Calculations on CaF6Si (Fm-3m, cubic) with r²SCAN yield an energy above hull (E$_{hull}$) of 0.0 meV atom⁻¹, a cohesive energy (E$_{coh}$) of 5.27 eV/atom and a crystallographic density D$_x$ of 2.49 g cm⁻³. When CaF6Si (phase not stated) is measured, the density is 2.662 g/cm³ (290.7 K).
Calculations on SiN2 (Pa-3) with r²SCAN yield a ΔE$_f$ of -0.6 eV/atom.
With r²SCAN, we obtain for Mg$_2$CdZnSe$_4$ (Cm) (-1.6% biaxial strain in the (001) plane) a lowest q = 0 optical phonon frequency ν$_{opt}$ (minus sign if imaginary) of 42.81 cm^-1, a one-third of the trace of the high-frequency dielectric tensor of 5.194 and a long-wavelength refractive index n$_∞$ averaged over polarisation directions of 2.279.
Calculations on melilite-type Sr$_2$ZnGe$_2$OS$_6$ with HSE yield a high-frequency dielectric constant of 4.33, a RI of 2.08, a linear birefringence of 0.066, an electronic zero-frequency reflectivity R(0) of 0.123 and an electronic polarisability of 34.8 Å³ per formula unit.
With GGA-PBEsol, we obtain for W$_3$TaSi$_8$ (P4/mmm) an intrinsic resistivity at 300 K of 18 uOhm cm.
With HSE, we obtain for ScGe$_2$ (Cmcm) a calculated bandgap energy of 0.0 eV. As measured, it has a band gap of 0 eV (a metal, no gap).
With r²SCAN, we obtain for CoNi (C2/m) an imaginary part of the interband dielectric function at 0.5 eV of 60, an imaginary part of the interband dielectric function at 0.75 eV of 50, an imaginary part of the interband dielectric function at 1 eV of 39, an imaginary part of the interband dielectric function at 1.25 eV of 29, an imaginary part of the interband dielectric function at 1.5 eV of 24 and an imaginary part of the interband dielectric function at 2 eV of 20.
With r²SCAN, we obtain for orthorhombic perovskite KCdF$_3$ a band center of the strongest IR absorption of 388 cm^-1, an integrated intensity of the strongest infrared absorption band of 151 km/mol, an infrared intensity sum of 928 km/mol and a highest infrared-active longitudinal optical mode frequency of 461 cm^-1.
With r2SCAN+rVV10 with HSE06 band edges, we obtain for TiPtSn(110) (F$\bar{4}$3m) with a HfS$_3$(001) (P2$_1$/m) overlayer a hole barrier from HfS$_3$ into TiPtSn of -0.984 eV and an electron barrier from TiPtSn into HfS$_3$ of -0.252 eV.
Calculations on Se vacancy in Sb2TeSe2 (R3m) (site 3a at 0 0 0.83) with r2SCAN+rVV10 with HSE06 band edges (remark: further charges may be stable) yield a (2+/0) charge transition level above the VBM of 0.48 eV and a (2+/0) charge transition level below the CBM of 0.16 eV.
Calculations on TiCoGe (Pnma) (double counting: fixed, bands: pbesol, kelvin: 600) with PBEsol+DMFT at 600 K with a fixed double counting, paramagnetic yield a calculated paramagnetic-phase band gap from dynamical mean-field theory of 0.0 eV, a mass enhancement m*/m from DFT+DMFT of 1.40, a γ$_{DMFT}$ per f.u. of 9.5 mJ/(mol K²), a maximum persistent local moment μ$_{loc}$ (one Cartesian component, paramagnetic DMFT) of 0.20 μ_B and a maximum DMFT instantaneous local moment √⟨m_z²⟩ of 1.62 μ_B.
Calculations on Rb$_2$BiSbO$_4$ (C2) (+3% uniaxial strain along [100]) with r²SCAN yield a cell parameter a of 8.315 Å, a b of 8.576 Å, a c of 5.814 Å, a crystallographic density D$_x$ of 5.507 g cm⁻³, an average nearest-neighbor distance ⟨d$_{NN}$⟩ of 2.225 Å and a distance from bismuth to the closest atom in its first coordination shell of 2.088 Å.